According to PBEsol, BiGaO₃ (Cm) has a computed minimum direct energy gap of 2.83 eV.
In experiments on Ti (P6/mmm), the bulk modulus is 107 GPa (equation of state from high pressure-temperature diffraction). At the PBEsol level, omega-Ti (6 GPa) shows an incompressibility of 140 GPa.
According to r2SCAN+D4, BiTa₂Se₄ (R-3m) has a total magnetic moment per atom of 0.00 μB/atom.
In experiments on unstrained ZnSe (F-43m), the band gap is 2.8 eV (bulk). At the PBEsol level, ZnSe (-2.4% uniaxial strain parallel to [001]) shows a computed bandgap of 1.18 eV.
According to r2SCAN+rVV10, CsMnAs (P4/nmm) has a VB1–VB2 splitting at the VBM of 0.00 eV, a smallest vertical gap to the next band up among states near the conduction band edge of 0.00 eV and a minimum energy spacing between the highest and second-highest valence bands near the band edge of 0.00 eV.
At the r2SCAN level, LiBiSe₂ (Fd-3m) shows a clamped-ion dielectric permittivity ε(∞) of 10.47, a wavenumber of the lowest optical phonon at the Γ point of 38 1/cm, a frequency of the highest optical mode at the Γ point (LO–TO splitting included) of 255 1/cm and a mean polar phonon frequency of 58 1/cm.
At the DD-r2SCANH with spin-orbit coupling level, LuAsO₄ (I4₁/a) shows an energy by which the lowest direct gap exceeds the band gap with the DD-r2SCANH functional of 0.00 eV.
At the PBE level, Mn₄Rh₄C (P4/mmm) shows a maximum local magnetic moment of 2.99 Bohr magnetons, a spontaneous magnetization of 0.00 T, an unsigned degree of spin polarisation at EF of 0.0 % and a magnetic energy difference ΔE = E_other − EFM (lowest-energy other order) of -164 meV per magnetic atom.
At the SevenNet-l3i5 (machine-learned potential) level, Pb₂ZrNbO₆ (P4/mmm) shows a polycrystalline shear modulus in the Voigt-Reuss-Hill approximation of 57.91 GPa, an isotropic Young's modulus in the Voigt–Reuss–Hill (VRH) scheme of 154.2 GPa, an elastic stiffness constant C11 of 226.4 GPa, an elastic stiffness constant C12 of 146.0 GPa, an elastic stiffness constant C13 of 86.04 GPa and an elastic stiffness constant C33 of 280.1 GPa.
At the r2SCAN+rVV10 level, SrSn2As2 (R-3m) shows a maximum zone-center phonon frequency without the nonanalytic correction of 195 1/cm, a min. optical phonon freq. of 64 1/cm and a ν(Sr) for oscillation in unison with its own images of 106 1/cm.
According to BLYP, GaAlN₂ (R-3m) has a computed lowest direct band-gap energy E_dir of 2.111 eV.
According to PBEsol, Pd₄AgInSi (P4/mmm) has a line resistivity at 8 nm linewidth and 300 K (square cross-section) of 21.1 micro-ohm cm.
According to SevenNet-0+D3(BJ) (machine-learned potential), a two-dimensional structure of CaH₄CdO₄ (P2/m) (2 layers thick) has a cleavage energy Ecl of 0.42 J m-2.
At the r2SCAN level, CeNi2Si2 (I4/mmm) shows a maximum local magnetic moment of 0.51 Bohr magnetons, a spontaneous magnetization of 0.08 T, an unsigned degree of spin polarisation at EF of 7 % and a magnetic energy difference ΔE = E_other − EFM (lowest-energy other order) of 4.5 meV per magnetic atom.
Experiment gives PbF2 (cubic, Fm-3m) at ambient pressure a band gap of 5.0 eV. At the PBE0@PBE level, PbF2 (Fm-3m) (at 5 GPa) shows a computed bandgap of 6.37 eV.
According to Boltzmann equation in r2SCAN, with Ge's mass set to 232, Ge₂ON₂ (Cmc2₁) (temperature: 300, mass of: Ge, mass: 232.0) has a r2SCAN Boltzmann-transport lattice thermal conductivity κ_lat at 300 K, averaged over x, y and z, with the mass of one element artificially changed of 39.80 W/m-K, a largest principal value of the r2SCAN BTE lattice thermal conductivity tensor at 300 K with the mass of one element artificially altered of 47.87 W/m-K, a minimum over directions of the lattice thermal conductivity κl at 300 K from r2SCAN Boltzmann transport with mass substitution on one element of 28.96 W/m-K, a lattice thermal conductivity anisotropy κ_max/κ_min at 300 K with one element's mass changed (BTE, r2SCAN) of 1.65, a direction-averaged κL at 300 K without isotope scattering (r2SCAN phonon BTE, modified atomic mass for one element) of 44.34 W/m-K and a mean fractional linewidth ⟨Γ/ω⟩ at T = 300 K from the phonon BTE (r2SCAN, one element assigned a different mass) of 1.3 %.
At the PBEsol level, CsAu₃S₂ (P-3m1) (remark: without LO-TO splitting) shows a highest Γ-point phonon frequency of 341 1/cm.
At the r2SCAN+U level, Ba₃Ni₂O₄(PO₄)₂ (C2/m) shows a computed bandgap of 0.77 eV.
At the VASP (PBEsol with hybrid band edges) level, BAs grown in a hydrogen ambient (10^−3.5 bar, 725 °C, anion share 1) with Be at a doping level of 10^19.2 cm⁻³ and given a post-growth anneal at 575 °C shows a log10 of the p-type carrier density in 1/cm³ of 19.20 and a dopant chemical potential relative to saturation of 0.195 eV.
According to PBE, LaFeGe₃ (I4mm) has a ρ_calc of 7.18 g/cm^3, an E_compound − E_competing phases of -59 meV per atom, an E_coh of 4.60 eV/atom and a DOS at the Fermi level of 0.52 per eV per atom.
At the HSE06 level, RbBe₂(BO₃)F₂ (R32) shows a total magnetic moment per atom of 0.00 μB/atom.
According to r2SCAN, Ba₈Ti₃SiS₁₆ (Pm) has a total magnetic moment per atom of 0.00 μB/atom.
At the PBEsol level, Ba₂BiVO₆ (Cmc2₁) shows a ρ_calc of 5.71 g/cm^3.
At the r2SCAN+rVV10 level, Hf₄N₃Cl₂ (R3m) shows a ρ_calc of 10.50 g/cm^3, an E_coh of 6.69 eV/atom and a DOS at the Fermi level of 0.26 per eV per atom.